Calculated properties

As measured, Cs2TeBr6 (Fm-3m) has a = 10.869 Å (powder, synchrotron X-ray diffraction). When vacancy-ordered double perovskite Cs2TeBr6 (Fm-3m) is calculated with r2SCAN, the lattice parameter a is 11.06 Å, the theoretical density is 4.285 g/cc and the ⟨dNN⟩ is 2.986 Å.
In experiments on unstrained Ca (Fm-3m), a = 5.59 Å and the density is 1.54 g/cm³ (given as relative density). We ran PBEsol on fcc calcium metal (Fm-3m) (+1% biaxial strain in the (111) plane) and found that its lattice parameter a is 5.482 Å, its theoretical density is 1.616 g/cc, its ⟨dNN⟩ is 3.856 Å, its smallest first-neighbour distance of calcium is 3.856 Å, its longest Ca–neighbour distance in the first coordination sphere is 3.896 Å and its out-of-plane strain normal to (111) is -0.566 %.
In the lab, MgCNi3 (Pm-3m) shows a = 3.812 Å (cubic anti-perovskite). We ran PBEsol on MgCNi3 (Pm-3m) and found that its lattice parameter a is 3.774 Å, its theoretical density is 6.563 g/cc and its ⟨dNN⟩ is 2.043 Å.
We ran PBE on Sr2TiHfO6 (Amm2) (+2% biaxial strain in the (001) plane) and found that its lattice parameter a is 8.161 Å, its unit cell dimension b is 5.881 Å, its cell length c is 5.737 Å, its theoretical density is 6.002 g/cc, its ⟨dNN⟩ is 2.099 Å and its smallest first-neighbour distance of strontium is 2.667 Å.
As measured, Si (Fd-3m) has a = 5.431 Å (cubic (FCC lattice)) and a density of 2.33 g/cm³ (diamond type). We ran PBEsol on diamond cubic Si (Fd-3m) and found that its lattice parameter a is 5.436 Å, its theoretical density is 2.323 g/cc, its ⟨dNN⟩ is 2.354 Å and its average distance from Si to its 4 nearest neighbors is 2.354 Å.
In the lab, CoSi (B20, P213) at ambient pressure shows a = 4.444 Å. In the lab, CoSi (FeSi type, P213) at ambient pressure shows a density of 6.592 g/cm³ (X-ray). When epsilon-cobalt monosilicide (at 1.5 GPa) is calculated with PBEsol, the lattice parameter a is 4.377 Å, the theoretical density is 6.891 g/cc, the ⟨dNN⟩ is 2.293 Å, the smallest first-neighbour distance of cobalt is 2.293 Å, the longest Co–neighbour distance in the first coordination sphere is 2.693 Å and the ΔV/V is -0.603 %.
In experiments on unstrained NiSb (NiAs type, P63/mmc), a = 3.94, c = 5.14 Å. In experiments on unstrained NiSb (breithauptite, P63/mmc), the density is 8.639 g/cm³ (X-ray density). We ran PBEsol on breithauptite (nickel monoantimonide) (+1.5% uniaxial strain along [0001]) and found that its lattice parameter a is 3.898 Å, its cell length c is 5.148 Å, its theoretical density is 8.846 g/cc, its ⟨dNN⟩ is 2.583 Å, its smallest first-neighbour distance of antimony is 2.593 Å and its longest Sb–neighbour distance in the first coordination sphere is 2.593 Å.
We ran PBEsol on InAlP2 (P-4m2) (-1% uniaxial strain along [001]) and found that its lattice parameter a is 4.022 Å, its cell length c is 5.608 Å, its theoretical density is 3.729 g/cc, its ⟨dNN⟩ is 2.418 Å, its smallest first-neighbour distance of phosphorus is 2.383 Å and its longest P–neighbour distance in the first coordination sphere is 2.525 Å.
As measured, LiNbO3 (R-3c) at ambient pressure has a = 5.138, c = 13.499 Å (diffraction). As measured, LiNbO3 (R3c) at ambient pressure has a density of 4.7 g/cm³ (single crystal, Li-deficient). When paraelectric LiNbO3 (R-3c) (at 4 GPa) is calculated with PBEsol, the lattice parameter a is 5.141 Å, the cell length c is 13.53 Å, the theoretical density is 4.757 g/cc, the ⟨dNN⟩ is 1.940 Å, the smallest first-neighbour distance of lithium is 1.933 Å and the longest Li–neighbour distance in the first coordination sphere is 1.933 Å.
In experiments on NbAs (I41md), a = 3.452, c = 11.68 Å (NbAs type) and the density is 7.93 g/cm³ (tetragonal). When niobium monoarsenide (NbAs) (I41md) is calculated with PBEsol, the lattice parameter a is 3.440 Å, the cell length c is 11.59 Å, the theoretical density is 8.125 g/cc and the ⟨dNN⟩ is 2.603 Å.
When GeSi7 (P3m1) is calculated with PBEsol, the lattice parameter a is 3.844 Å, the cell length c is 12.71 Å, the theoretical density is 2.748 g/cc and the ⟨dNN⟩ is 2.358 Å.
We ran PBE on a tantalum-on-titanium substitution (next to 4 Mo and 4 Ru) in Ti3MoRuCo (P4mm) (under +0.5% of biaxial strain in the (001) plane, 8.33% Ta) and found that its lattice parameter a is 3.093 Å, its cell length c is 9.226 Å, its average of the 8 shortest interatomic distances from the doping site is 2.724 Å and its volumetric strain based on volume per atom is 0.334 %.
When Pt (fcc, Fm-3m) at ambient pressure is measured, a = 3.92 Å. When Pt (native platinum, Fm-3m) at ambient pressure is measured, the density is 21.5 g/cm³. When face-centered cubic platinum (at 2.5 GPa) is calculated with PBEsol, the lattice parameter a is 3.906 Å, the theoretical density is 21.75 g/cc, the ⟨dNN⟩ is 2.762 Å, the smallest first-neighbour distance of platinum is 2.762 Å, the longest Pt–neighbour distance in the first coordination sphere is 2.762 Å and the ΔV/V is -0.842 %.
When GeMoO5 (Pmn21) (+1.5% uniaxial strain along [010]) is calculated with PBEsol, the lattice parameter a is 3.702 Å, the unit cell dimension b is 3.741 Å, the cell length c is 12.50 Å, the theoretical density is 4.770 g/cc, the ⟨dNN⟩ is 1.839 Å and the smallest first-neighbour distance of germanium is 1.862 Å.
Experiment gives MgPd (Pm-3m) a = 3.16 Å (diffraction). When B2 MgPd is calculated with PBEsol, the lattice parameter a is 3.142 Å, the theoretical density is 7.001 g/cc and the ⟨dNN⟩ is 2.721 Å.
Experimentally, YC2 (I4/mmm) has a = 3.664, c = 6.169 Å (diffraction) and a density of 4.58 g/cm³ (X-ray density). We ran PBEsol on tetragonal YC2 (I4/mmm) and found that its lattice parameter a is 3.625 Å, its cell length c is 6.149 Å, its theoretical density is 4.643 g/cc, its ⟨dNN⟩ is 1.675 Å, its smallest first-neighbour distance of carbon is 1.300 Å and its longest C–neighbour distance in the first coordination sphere is 1.300 Å.
Experimentally, V3Sb (Pm-3n) has a = 4.932 Å (A15). We ran PBEsol on A15 V3Sb and found that its lattice parameter a is 4.874 Å, its theoretical density is 7.878 g/cc and its ⟨dNN⟩ is 2.509 Å.
Measurements on Ti (P6/mmm) find a = 4.625, c = 2.813 Å (ω, hexagonal, 298 K). Measurements on Ti (P63/mmc) find a density of 4.5 g/cm³ (wire). We ran PBEsol on omega-phase titanium and found that its lattice parameter a is 4.515 Å, its cell length c is 2.799 Å, its theoretical density is 4.826 g/cc, its ⟨dNN⟩ is 2.671 Å, its smallest first-neighbour distance of titanium is 2.607 Å and its longest Ti–neighbour distance in the first coordination sphere is 2.959 Å.
When CsF (Fm-3m) at ambient pressure is measured, the density is 4.64 g/cm³ (single crystal). When CsF (cF8, Fm-3m) at ambient pressure is measured, a = 6.01 Å. We ran PBEsol on rock-salt caesium fluoride (at 2 GPa) and found that its lattice parameter a is 5.830 Å, its theoretical density is 5.092 g/cc, its ⟨dNN⟩ is 2.915 Å, its smallest first-neighbour distance of fluorine is 2.915 Å, its longest F–neighbour distance in the first coordination sphere is 2.915 Å and its ΔV/V is -6.279 %.
We ran PBE on Ga3Al2P5 (R3m) and found that its lattice parameter a is 3.895 Å, its cell length c is 47.68 Å, its theoretical density is 3.324 g/cc, its ⟨dNN⟩ is 2.383 Å and its shortest nearest-neighbor distance is 2.382 Å.
In experiments on BeO (P63mc) at ambient pressure, a = 2.69 Å and the density is 3 g/cm³ (fiber). We ran PBEsol on wurtzite BeO (P63mc) (at 3 GPa) and found that its lattice parameter a is 2.684 Å, its cell length c is 4.358 Å, its theoretical density is 3.055 g/cc, its ⟨dNN⟩ is 1.639 Å, its smallest first-neighbour distance of oxygen is 1.639 Å and its longest O–neighbour distance in the first coordination sphere is 1.646 Å.
Experimentally, Li2Te (Fm-3m) has a = 6.5 Å (fluorite, X-ray diffraction) and a density of 3.39 g/cm³ (fluorite, X-ray). When antifluorite dilithium telluride is calculated with PBEsol, the lattice parameter a is 6.447 Å, the theoretical density is 3.506 g/cc and the ⟨dNN⟩ is 2.792 Å.
When InAl2NAs2 (I-4m2) (+2% biaxial strain in the (001) plane) is calculated with r2SCAN, the lattice parameter a is 3.900 Å, the cell length c is 15.29 Å, the theoretical density is 4.750 g/cc, the ⟨dNN⟩ is 2.274 Å, the smallest first-neighbour distance of indium is 2.569 Å and the longest In–neighbour distance in the first coordination sphere is 2.569 Å.
When Se substituting for P in Ga2Al2N3P (P3m1) (1 in 4) is calculated with PBEsol, the lattice parameter a is 3.311 Å, the cell length c is 11.06 Å, the average of the 4 shortest interatomic distances from the doping site is 2.384 Å and the volumetric strain based on volume per atom is 1.484 %.